Simulation summary

AgAl4 (R-3m) | PBEsol | volume: 16.2 Å^3/atom
C24H20N6O2 (P-1) | r2SCAN+rVV10 | stiffness matrix element C11: 23.3 GPa | stiffness matrix element C12: 8.8 GPa | stiffness matrix element C13: 9.5 GPa | stiffness matrix element C22: 34.4 GPa | stiffness matrix element C23: 18.4 GPa | stiffness matrix element C33: 32.5 GPa
MgPt9Al2 (P4/mmm), neutral magnesium antisite on the platinum site (site 2 of 4), 48-atom simulation cell | HSE06 | DOS within ~0.4 eV of EF: 0.462 states/eV per atom
CaYPd4Ga2 (P-6m2) | r2SCAN | DOS(EF): 0.48 per eV per atom
Cu2O (Pn-3m), Mg on Cu's site next to interstitial H | r2SCAN (remark: the host may rearrange around Mg_Cu–H_i(+1)) | binding energy of the complex (Mg(Cu) (q = +1) + H(i) (q = 0) ⇌ (Mg(Cu)-H(i)) (q = +1), energy released on pairing): 0.80 eV
MoNiP8 (P-31c) | r2SCAN+SOC (remark: The undoped crystal's own electrons and holes change the coefficient by 10 μV/K or more up to 10²¹ per cm³ at 300 K, up to 10²¹ at 600 K and up to 10²¹ at 900 K, and the second set's often at heavier doping and lower temperature too. Those values hang on the overlap, and on giving electrons and holes the same relaxation time. r2SCAN can close a real gap. HSE06 gives these bands no gap) | equilibrium electron-hole pair density of the undoped crystal at room temperature: 2.5e+20 cm^-3 | equilibrium electron-hole pair density of the undoped crystal at 600 K: 4e+20 cm^-3 | equilibrium electron-hole pair density of the undoped crystal at 900 K: 6.2e+20 cm^-3
MgZn4SeTe4 (Imm2) | PBEsol | Debye characteristic temperature from elastic data: 222.3 K
Ho6MnTe2 (P-62m) | r2SCAN+rVV10 | elastic shear modulus: 36.4 GPa | Young's modulus (Y): 91.2 GPa | Poisson's ratio σ: 0.25 | crystal density: 9.10 g/cm3 | B: 60.6 GPa | universal elastic anisotropy index: 0.36
Y2BiO2 (I4/mmm), +1.2% biaxial strain in the (100) plane | r2SCAN | softest optical mode frequency at q = 0 (negative if unstable): 54.19 cm⁻¹
Ba3Cu2Al7 (R-3m) | r2SCAN | reflectivity (450 nm): 56 % | reflectivity (550 nm): 61 % | reflectivity (633 nm): 61 % | reflectivity (650 nm): 61 %
Sc4P3Se (Cmmm) | r2SCAN | interband ε2 at 0.5 eV: 2.3 | interband ε2 at 0.75 eV: 0.60 | interband ε2 at 1 eV: 1.7 | interband ε2 at 1.25 eV: 4.1 | interband ε2 at 1.5 eV: 7.2 | interband ε2 at 2 eV: 8.3
(01-12) NiF3 surface (R-3), F termination above 2 F, from the bulk band edges | r2SCAN+U | E_vac − E_VBM: 9.84 eV
C3H4BrN3O3Pb (Pna2_1) | r2SCAN+rVV10 | volume: 12.2 Å^3/atom [experimental value: volume = 12.76 Å³/atom (298 K, diffraction)]
BaSrFeO4 (Cmcm) | r2SCAN+U | Ba-5d N(EF) per eV per Ba atom: 0.008 | Sr-4d N(EF) per eV per Sr atom: 0.006 | Fe-3d N(EF) per eV per Fe atom: 0.12 | O-2p N(EF) per eV per O atom: 0.10
FeNiCu (Imm2) | r2SCAN | reflectivity (450 nm): 61 % | reflectivity (550 nm): 61 % | reflectivity (633 nm): 60 % | reflectivity (650 nm): 60 %
CdIn3GeN5 (P2_1) | r2SCAN | volume: 14.6 Å^3/atom
a-O0.6La0.2Al0.2, hydrogen at an interstitial site, site-averaged, EF − E_VBM = 0, H2 molecules as the reservoir | HSE06 (remark: this method failed its lab check; a learned potential made the glass) | formation energy of the +1 charge state: -3.19 eV | formation energy of the 0 charge state: 1.57 eV | formation energy of the -1 charge state: 3.95 eV
VMoF6 (R-3), evaluated at temperature T = 600 K | r2SCAN+U | phonon frequency below which 50% of the heat is carried for a grain size of 100 nm: 73 cm⁻¹ | phonon frequency below which 90% of the heat is carried for a grain size of 100 nm: 270 cm⁻¹
BaSrCaWO6 (P-1), electrons | HSE06+SOC | Seebeck coefficient α for a doping density of 1e+18/cm³ at 600 K: -693 μV K⁻¹ | Seebeck coefficient α for a doping density of 1e+19/cm³ at 600 K: -495 μV K⁻¹ | Seebeck coefficient α for a doping density of 1e+20/cm³ at 600 K: -302 μV K⁻¹ | Seebeck coefficient α for a doping density of 1e+21/cm³ at 600 K: -134 μV K⁻¹
In3SiF7 (Cm), electrons | r2SCAN+SOC | Seebeck coefficient α for a doping density of 1e+18/cm³ at 900 K: -663 μV K⁻¹ | Seebeck coefficient α for a doping density of 1e+19/cm³ at 900 K: -465 μV K⁻¹ | Seebeck coefficient α for a doping density of 1e+20/cm³ at 900 K: -270 μV K⁻¹ | Seebeck coefficient α for a doping density of 1e+21/cm³ at 900 K: -103 μV K⁻¹
WRu3 (P-6m2), dilute Sn solute | r2SCAN (remark: it replaces Ru; with a chemical potential of -0.06 eV for the replaced atom) | solution energy referenced to the solute's elemental chemical potential: 0.08 eV
La2CuGa4Al3 (P-4m2) | r2SCAN | crystal density: 5.85 g/cm3
CoNi3Si8 (Cmmm) | optB86b-vdW | DOS within ~0.4 eV of EF: 0.217 states/eV per atom
LiIr2O6 (P4_2/mnm), double counting: following, bands: pbesol, kelvin: 600 | PBEsol+DMFT at 600 K, paramagnetic | DMFT gap in the paramagnetic phase: 0.0 eV | DMFT mass enhancement: 1.17 | Sommerfeld parameter γ per f.u. in dynamical mean-field theory (DMFT): 13.7 mJ/(mol K²) | DMFT long-time local moment along one axis in the paramagnetic state, maximum over sites: 0.20 Bohr magnetons | maximum root-mean-square z component of the instantaneous local moment in DMFT: 1.55 Bohr magnetons
Na2CaHf3O8 (R3m) | r2SCAN shifted to the HSE06 gap | direct absorption onset at α = 1 μm⁻¹: 6.01 eV | theoretical absorption onset relative to the band gap: 0.26 eV | direct absorption onset at α = 10 μm⁻¹: 6.18 eV | α_dir(589 nm): 0.00 per μm | ideal PCE at 0.5 μm absorber thickness (direct transitions only): 0.0 %
CaB2S3O13 (P2_1/m) | r2SCAN | stiffness matrix element C11: 135 GPa | stiffness matrix element C12: 17.8 GPa | stiffness matrix element C13: 8.0 GPa | stiffness matrix element C22: 111 GPa | stiffness matrix element C23: 30.0 GPa | stiffness matrix element C33: 84.1 GPa
Sr2Pd3Ge2 (C2/m) | r2SCAN | Pd 4d orbital occupancy per atom: 9.4 | occupied Pd 4d band center relative to the Fermi level: -3.11 eV | Ge 4s orbital occupancy per atom: 1.6 | occupied Ge 4s band center relative to the Fermi level: -8.61 eV | Ge 4p orbital occupancy per atom: 3.3 | occupied Ge 4p band center relative to the Fermi level: -2.74 eV
P2/c LuTaO4(010) on C2/c LuNbO4(010) | r2SCAN+rVV10 | interfacial work of separation: 2.21 J m-2 | closest atomic contact across the interface: 2.27 Å | interfacial dipole shift: 0.0608 eV
Fr2NpCl6 (P-3m1) | r2SCAN+rVV10 | Np–Cl nearest-neighbor distance: 2.61 Å | Fr–Cl nearest-neighbor distance: 3.68 Å
(001) Nb2O3 surface (C2/c), film thickness 9.2 Å | HSE06 | work function Φ: 4.16 eV
Y6Au2TeSe3 (C2/m) | r2SCAN+rVV10 | free-carrier plasma energy without interband screening: 2.71 eV | lowest of the three principal unscreened plasma energies: 2.31 eV | lowest plasmon excitation energy: 14.89 eV | solar absorptance of an opaque sample: 55 % | T_vis of a 10 nm film: 50 % | hyperbolic spectral bandwidth Δ(ħω): 0.00 eV
ordered Sc2In0.5Al0.5 (P-6m2) | r2SCAN | indium site moment: -0.04 Bohr magnetons | aluminum site moment: -0.06 Bohr magnetons